According to r²SCANh, zinc-blende AlAs [F-43m] has a total (electronic + ionic) dielectric constant of 9.9. As measured, it has a static permittivity of 10 (zincblende, low frequency).
At the r²SCAN and r²SCAN+rVV10 level, monoclinic BiInS$_3$ [P2$_1$/m, no. 11] shows a total (electronic + ionic) dielectric constant of 35.0.
At the PBEsol level, orthorhombic Al$_3$PAsSb [Imm2, no. 44] (remark: doubtful) shows a total (electronic + ionic) dielectric constant of 12.1.
According to HSE06, scheelite-type SrMoO4 [I41/a] has a total (electronic + ionic) dielectric constant of 9.6. Measurements on it find a static permittivity of 9.49 (ceramic, microwave frequency).
At the r²SCAN level, KCN [Pmmn] shows a total (electronic + ionic) dielectric constant of 4.4. In experiments on KCN (Fm-3m), the static permittivity is 6.15 (298 K, at 2 MHz).
At the r²SCAN level, orthorhombic Li$_2$MgBr$_4$ [Cmmm, no. 65] shows a total (electronic + ionic) dielectric constant of 9.9.
According to HSE06+D3, kyawthuite (BiSbO$_4$) [C2/c, no. 15] has a total (electronic + ionic) dielectric constant of 19.7. In experiments on BiSbO4 (C2/c), the static permittivity is 20.1 (powder, dielectric measurement at 1 MHz).
According to PBEsol, AlBN2 [P3m1] has a total (electronic + ionic) dielectric constant of 10.3.
At the PBEsol level, Mg2PN3 [Cmc21] shows a total (electronic + ionic) dielectric constant of 9.7.
According to r²SCAN, triclinic Ba$_3$(PSe$_4$)(PO$_4$) [P$\bar{1}$, no. 2] has a total (electronic + ionic) dielectric constant of 12.3.
At the r²SCAN and HSE06 level, monoclinic Ba(O$_2$)$_2$ [P2$_1$/c, no. 14] shows a total (electronic + ionic) dielectric constant of 7.7.
At the r²SCAN level, monoclinic Ba$_2$GeO$_2$S$_2$ [P2$_1$/m, no. 11] shows a total (electronic + ionic) dielectric constant of 11.2.